{"compound": "BaMgS₂", "space_group": "#59", "system": "for T = 600 K", "method": "r²SCAN+rVV10", "a-axis lattice thermal conductivity [W m-1 K-1]": 1.6, "κ_lat (b axis) [W m-1 K-1]": 2.6, "κL along c [W m-1 K-1]": 1.4}
{"compound": "LuZrPd₂Sb₂", "space_group": "#164", "system": "at the lattice parameters of LaZrPd₂Sb₂", "method": "DFT (PBEsol)", "⟨dNN⟩ [Å]": 2.809, "mean distance d_avg of the 14 nearest atoms from the Lu site [Å]": 3.387}
{"compound": "Y₂Mn₂FeCoGe₄", "space_group": "#21", "method": "DFT (PBEsol)", "cell volume per atom [Å³ per atom]": 15.8}
{"compound": "Cs2MnGeCl6", "space_group": "Fm-3m", "method": "HSE06 hybrid DFT", "computed minimum direct energy gap [eV]": 3.56}
{"compound": "Ca₃IrAg", "space_group": "#69", "method": "r2SCAN meta-GGA", "ΔHf [eV atom⁻¹]": -0.31}
{"compound": "La₄AuO₇", "space_group": "#12", "method": "r2SCAN meta-GGA", "intensity reflection coefficient at 450 nm [%]": 15, "intensity reflection coefficient at 550 nm [%]": 13, "intensity reflection coefficient at 633 nm [%]": 11, "intensity reflection coefficient at 650 nm [%]": 11}
{"compound": "Ca₄Si₂Se₇S", "space_group": "#6", "method": "r2SCAN meta-GGA", "cell volume per atom [Å³ per atom]": 25.6}
{"compound": "AgCd2WO6", "space_group": "C2/m", "method": "r2SCAN meta-GGA", "separation of the two highest valence bands in the VBM spin channel [eV]": 0.68}
{"compound": "Sc2MoGa5", "space_group": "I4mm", "method": "r2SCAN meta-GGA", "bare conduction-electron plasma energy Ep [eV]": 3.07, "lowest principal unscreened plasma frequency [eV]": 2.88, "lowest plasmon frequency [eV]": 15.25, "total solar absorptance of an opaque surface [%]": 44, "visible light transmission (VLT) through a 10 nm film [%]": 18, "width of the photon-energy range with hyperbolic dispersion [eV]": 0.00}
{"compound": "CaCrO₃", "space_group": "#2", "method": "r²SCAN+U", "magnetic moment per atom [μB/atom]": 0.00}
{"compound": "BaMgTe2", "space_group": "Pnma", "system": "I on Te's site, site 4c at 0.13 0.25 0.75, in the growth that favours it most", "method": "r²SCAN+rVV10 with HSE06 band edges", "formation energy (EF = Eg/2) [eV]": -0.19}
{"compound": "VP₂H₈Br₆", "space_group": "#87", "method": "r²SCAN+rVV10", "effective hole mass parallel to the ab plane [m₀]": 8.6, "mh* (∥ c) [m₀]": 4.5}
{"compound": "LiTaIrAl", "space_group": "#216", "method": "r2SCAN meta-GGA", "conduction-band effective mass [m₀]": 0.33}
{"compound": "ordered AlAs₀.₆Sb₀.₄", "space_group": "#160", "method": "DFT (PBEsol)", "ΔHf [eV atom⁻¹]": -0.27}
{"compound": "InGaAs2", "space_group": "P-4m2", "system": "Zr migration by the interstitial mechanism, ordered zinc-blende, charge +2", "method": "HSE06 hybrid DFT", "migration barrier in the (0 0 1) plane [eV]": 1.15}
{"compound": "NaLi2TaSe4", "space_group": "P-42m", "method": "r²SCAN+rVV10", "ΔE_hull [meV per atom]": 66, "cohesive energy [eV atom⁻¹]": 4.05, "density ρ [g cm⁻³]": 3.27, "spin-orbit-corrected formation energy per atom [eV atom⁻¹]": -1.108}
{"compound": "AgGa₃Sn", "space_group": "#11", "method": "r2SCAN meta-GGA", "interband contribution to ε2 at 0.5 eV": 113, "interband contribution to ε2 at 0.75 eV": 97, "interband contribution to ε2 at 1 eV": 57, "interband contribution to ε2 at 1.25 eV": 52, "interband contribution to ε2 at 1.5 eV": 43, "interband contribution to ε2 at 2 eV": 23}
{"compound": "Hf₄RhCd", "space_group": "#123", "system": "at the lattice parameters of Hf₄RhIn", "method": "PBEsol+DMFT", "largest local d moment surviving at long times in the paramagnet [μ_B]": 0.054, "largest instantaneous d-shell magnetic moment [μ_B]": 1.224, "m*/m_band": 1.023}
{"compound": "Cs₂Hg₆S₇", "space_group": "#102", "method": "HSE06 hybrid DFT", "cell volume per atom [Å³ per atom]": 28.3, "measured": "volume 27.62 Å³/atom (215 K, diffraction)"}
{"compound": "Rh₂AuZn₃", "space_group": "#65", "method": "SevenNet-l3i5 (machine-learned potential)", "frequency of the lowest Γ-point optical mode (negative values denote imaginary frequencies) [cm^-1]": 73.88}
{"compound": "Ca₃Ag₁₁", "space_group": "#71", "method": "r2SCAN meta-GGA", "CIELAB lightness L*": 91, "a* value": 0.00, "b* value": 4, "CIELAB chroma C*": 4}
{"compound": "In₄PAs₂Sb", "space_group": "#111", "method": "r²SCAN0", "remark": "doubtful: the run may have ended in a false, metastable or unconverged electronic or spin state", "computed VBM–CBM gap [eV]": 0.22}
{"compound": "La₃NiC₄", "space_group": "#12", "method": "r2SCAN meta-GGA", "Re(ε) at 633 nm": -4.5, "imaginary part of the dielectric constant at a wavelength of 633 nm": 9.7}
{"compound": "MgZrAgIn", "space_group": "Pmmm", "method": "r2SCAN meta-GGA", "average partial charge on magnesium by Bader partitioning [e]": 1.48, "average partial charge on zirconium by Bader partitioning [e]": 1.13, "average partial charge on silver by Bader partitioning [e]": -1.36, "average partial charge on indium by Bader partitioning [e]": -1.25}